r2SCAN+rVV10 gives SeBr$_3$Cl (Pmn2$_1$, orthorhombic) a volume of 31.6 Å³ per atom.
r²SCAN gives Ti6CuGa (P4/mmm) a volume of 15.9 Å³ per atom.
r2SCAN+rVV10 predicts that zinc(II) selenide (P6$_3$mc, hexagonal) has a volume of 22.4 Å³ per atom. As measured, ZnSe (F-43m) has a volume of 22.55 Å³/atom (diffraction).
SevenNet-l3i5 (machine-learned potential) predicts that trigonal BaFeSeO6 (P312, No. 149) has a volume of 14.7 Å³ per atom.
HSE predicts that silver indium telluride (C2/m, monoclinic) has a volume of 27.2 Å³ per atom. Experimentally, AgInTe2 (I-42d) has a volume of 33.02 Å³/atom (diffraction).
r2SCAN+rVV10 predicts that gray tin (tin) has a volume of 34.8 Å³ per atom. As measured, Sn (Fd-3m) has a volume of 34.19 Å³/atom (diffraction).
r²SCAN predicts that Cu$_4$MgY (F$\bar{4}$3m, cubic) has a volume of 15.3 Å³ per atom.
r²SCAN gives VCu$_3$Ba$_2$S$_6$ (C2/c, monoclinic) a volume of 22.0 Å³ per atom.
r²SCAN gives Rh$_2$B (P6$_3$/mmc, hexagonal) a volume of 11.5 Å³ per atom.
r²SCAN predicts that Pd$_3$As$_2$ (Ibam, orthorhombic) has a volume of 16.7 Å³ per atom.
r²SCAN gives GaSbNP (P3m1) a volume of 19.0 Å³ per atom.
HSE predicts that Sn$_2$WZrSe$_3$S$_5$ (P1, triclinic) has a volume of 24.9 Å³ per atom.
r²SCAN gives ZrCoSb (P-62m) a volume of 17.9 Å³ per atom.
MACE-MPA-0 (machine-learned potential) predicts that Ni$_9$MoAs$_2$ (P4/mmm, tetragonal) has a volume of 11.8 Å³ per atom.
r²SCAN predicts that Nb$_2$Ta$_2$HfScO$_3$N$_7$ (Cm, monoclinic) has a volume of 13.1 Å³ per atom.
r²SCAN predicts that Zr$_4$Sr$_3$BaO$_{12}$ (Pm, monoclinic) has a volume of 14.2 Å³ per atom.
r2SCAN+rVV10 predicts that Tl$_3$BS$_3$ (P2$_1$/m, monoclinic) has a volume of 24.7 Å³ per atom. In the lab, it shows a volume of 24.98 Å³/atom (diffraction).
r2SCAN+D3(BJ) gives 1T-vanadium disulfide (P$\bar{3}$m1, trigonal) a volume of 17.4 Å³ per atom.
r²SCAN predicts that Au$_2$Pd$_2$Sr$_3$Si$_4$ (Immm, orthorhombic) has a volume of 21.5 Å³ per atom.
SG4 predicts that Cu6PbWS8 (F-43m) has a volume of 19.7 Å³ per atom.
PET-OMat-S (machine-learned potential) gives Cs2CdO2 (I4/mmm) a volume of 30.2 Å³ per atom.
r²SCAN predicts that ordered Hf$_{2.5}$Ti$_{0.5}$Ru$_2$ (P4/mmm, tetragonal) has a volume of 17.4 Å³ per atom.
HSE gives Zn$_2$Cd$_3$MgTe$_2$Se$_4$ (Cm, monoclinic) a volume of 28.6 Å³ per atom.
r²SCAN gives Al$_2$Ti$_3$O (P4$_1$32, cubic) a volume of 13.6 Å³ per atom.